Computed values

According to r²SCAN, rhombohedral indium trihydroxide in R-3, no. 148 has a calculated band gap of 3.57 eV. Experimentally, In(OH)3 (cubic, Im-3) has a band gap of 4.99 eV (powder, UV-vis diffuse reflectance).
At the GFN1-xTB (tight binding) level, cubic boron monoarsenide ((111) in-plane biaxial strain of +1.6%) shows a calculated band gap of 1.20 eV. In experiments on unstrained BAs (F-43m), the band gap is 1.8 eV (approximate value).
At the HSE06 level, rhombohedral Lu3In3SiF22 in R-3, no. 148 shows a calculated band gap of 7.60 eV.
At the HSE06@PBE level, rhombohedral calcium carbodiimide in R-3m, no. 166 (+3% uniaxial strain parallel to [0001]) shows a calculated band gap of 5.00 eV.
At the r²SCAN+U level, orthorhombic CrOsO4 in P2_12_12, no. 18 shows a calculated band gap of 0.72 eV.
According to HSE06, cubic CsNa2Bi in Fm-3m, no. 225 has a calculated band gap of 0.63 eV.
According to HSE06@PBE, GeSiO4 in P21 has a calculated band gap of 6.08 eV.
At the GGA-PBE level, BeF2 in P6222 shows a calculated band gap of 7.95 eV.
At the HSEsol level, CdZnSiO4 in Pmma shows a calculated band gap of 2.55 eV.
At the GGA-PBE level, trigonal Cu2Al3 in P-3m1, no. 164 ((0001) in-plane biaxial strain of -1.6%) shows a calculated band gap of 0.00 eV.
According to r²SCAN, tetragonal Gd2Pd2Sn in P4/mbm, no. 127 has a calculated band gap of 0.00 eV.
At the revPBE level, rhombohedral NaYSe2 in R-3m, no. 166 ((0001) in-plane biaxial strain of -0.8%) shows a calculated band gap of 1.94 eV.